Simulation summary

infinite-layer CaFeO₂ in No. 123 / PBEsol / calculated energy band gap: 0.00 eV
hcp zinc in No. 194, +4.5% equibiaxial strain in (11-20), other strain components zero / LDA / calculated energy band gap: 0.00 eV [experimental value: unstrained Zn (P63/mmc): band gap = 0 eV (a metal, no gap)]
Ba2CaTeO6 in Fm-3m / HSE06 / calculated energy band gap: 5.22 eV
Li₂RhScO₄ in No. 164 / GW (G₀W₀@PBE) / calculated energy band gap: 2.23 eV